B1 Cr1 H1 Mo1 in P4/mbm, no spin by r2SCAN meta-GGA -> D_calc 7.72 g/cm^3, E_coh 4.53 eV per atom, density of states at the Fermi energy 0.542 per eV per atom
CaCu2Sb2 in P-3m1 by PET-OMat-S (machine-learned potential) -> lowest ω_opt(Γ) (< 0 if imaginary) 37.26 cm-1
KNaSO4 in P3m1 by HSE06 hybrid DFT -> computed energy gap 7.12 eV
Co5 Ni15 P6 Ti3 in R3m by r2SCAN meta-GGA -> atomic volume 11.2 Å3/atom
Co5 Ni1 in P2/m, +0.75% biaxial strain in the (001) plane by EAM (force field) -> total energy per atom referenced to zero strain 1.425 meV atom⁻¹, direction-averaged in-plane stress σ_ip (positive for tension) 2.647 GPa
Hf2Zr3Au3B in P63/mcm by DFT (PBE) -> D_calc 12.02 g/cm^3, energy relative to competing phases 26 meV atom⁻¹, E_coh 5.75 eV per atom, density of states at the Fermi energy 1.03 per eV per atom
ZB indium phosphide, at 1 GPa by PBEsol+SOC -> atomic volume 25.0 Å3/atom; vs experimental value: InP (F-43m) at ambient pressure: volume 25.03 Å³/atom (diffraction)
bismuth oxide (Bi2O3) in P213 by r²SCAN+rVV10 -> D_calc 8.53 g/cm^3, energy relative to competing phases 86 meV atom⁻¹, E_coh 3.99 eV per atom; vs experimental value: Bi2O3 (P21/c): cohesive energy 1735.6 kJ/mol (298 K, enthalpy of atomisation at 298.15 K); Bi2O3 (α (bismite), P21/c): density 9.371 g/cm³ (298 K, X-ray density)
B1 Li1 Ni1 in Fddd by DFT (PBE) -> atomic volume 9.7 Å3/atom
La1 Sb1 Se1 in I4/mmm by r²SCAN+rVV10 -> magnetic moment per atom 0.00 μ_B/atom
B1 sodium hydride(001), 12.0 Å film by r2SCAN meta-GGA -> slab thickness d between the centres of the outermost atoms 9.596 Å, shortest interatomic contact 2.386 Å
yuanjiangite (AuSn), (10-10) face, 11.5 Å film by PET-MAD-S 1.6 (machine-learned potential) -> E_surf 0.70 J/m^2